beta′-AgMg (biaxially strained by +1.6% in the (110) plane) was studied in DFT-r2SCAN, where its cell volume per atom equals 18 Å³ per atom. In the lab, unstrained AgMg (Pm-3m) shows a volume of 18.00 Å³/atom (diffraction).
Within r²SCAN+rVV10, VBiBa2O6 (space group R-3) is found to have a cell volume per atom of 15 Å³ per atom.